First-principles data

When KMnO4 (Pnma) is measured, the volume is 16.20 Å³/atom (diffraction). Calculations on permanganate of potash (KMnO4) (space group Pnma) with r2SCAN+U yield a volume of 15.6 Å³ per atom. Calculations on BeSiP2 (space group Pna21) with DFT (r2SCAN) yield a volume of 16.7 Å³ per atom.